Within DFT (r2SCAN), tetragonal Sm2Pt2Ag (P4/mbm) is found to have a ΔHf of -1.02 eV atom⁻¹.

Within DFT (PBEsol), tetragonal Ga2PBi (I-42d) is found to have a cell volume per atom of 25.1 Å³/atom.

zinc-blende BP was studied in DFT (PBEsol), where its cell volume per atom equals 11.5 Å³/atom. Measurements on BP (F-43m) find a volume of 11.77 Å³/atom (diffraction).

Within r²SCAN+rVV10, monoclinic CsBaPdS7 (Cm) is found to have a crystallographic density Dx of 3.73 g/cm3, an energy above the convex hull of competing phases of 61 meV per atom and a cohesive energy of 3.74 eV atom⁻¹.

Ni3InAs (P-6m2) was studied in DFT (r2SCAN), where its absolute value of the spin polarization at EF equals 9 %.

Within PBE+D3(BJ), a sheet of W2MoS5Se (Cm) (2 layers) is found to have a cleavage energy of 0.57 J/m².

scheelite-type NaReO4 was studied in DFT (r2SCAN), where its crystallographic density Dx equals 5.49 g/cm3, its energy above the convex hull of competing phases equals -191 meV per atom and its cohesive energy equals 5.31 eV atom⁻¹. Measurements on NaReO4 (I41/a) find a density of 5.24 g/cm³.

Within r²SCAN+U, CoO (F-43m) is found to have a max. atomic moment of 2.44 μ_B, a μ_0M_s of 0.00 T and a min(E_non-FM) − EFM of -82 meV per magnetic atom. Measurements on CoO (Fm-3m) find an ordered moment of 3.8 μB (for Co, bulk).

Within DFT (PBE), orthorhombic NaOCN (Pnma) is found to have a cell volume per atom of 14.6 Å³/atom.

Within DFT (r2SCAN), monoclinic Li2SnS3 (C2/m) is found to have a crystallographic density Dx of 3.46 g/cm3 and a cohesive energy of 3.59 eV atom⁻¹. Experimentally, Li2SnS3 (monoclinic, C2/c) has a density of 3.507 g/cm³ (X-ray density).

Within DFT (PBEsol), tetragonal YPd2Be2 (P4/mmm) is found to have a crystallographic density Dx of 7.21 g/cm3 and a total DOS at the Fermi energy of 0.46 per eV per atom.

Cu3Au-type ZrIr3 was studied in optB88-vdW, where its DOS within ~0.2 eV of EF equals 0.678 states/eV per atom and its mean magnitude of the group velocity on the Fermi surface equals 5.306 10⁵ m/s.

tetragonal Li2MgGeSe4 (I-42m) was studied in HSEsol, where its cell volume per atom equals 23.5 Å³/atom.

CsCl-type AuZn (under 20 GPa) was studied in DFT (r2SCAN), where its cell volume per atom equals 14.0 Å³/atom. As measured, AuZn (Pm-3m) at ambient pressure has a volume of 15.48 Å³/atom (diffraction).

Within r²SCAN+rVV10, a two-dimensional (2D) nanosheet of orthorhombic MoO3 (1L) is found to have a cleavage energy of 0.41 J/m².

monoclinic Ca2LuVO6 (P21/c) was studied in DFT (r2SCAN), where its crystallographic density Dx equals 5.58 g/cm3, its energy above the convex hull of competing phases equals 88 meV per atom and its cohesive energy equals 6.23 eV atom⁻¹.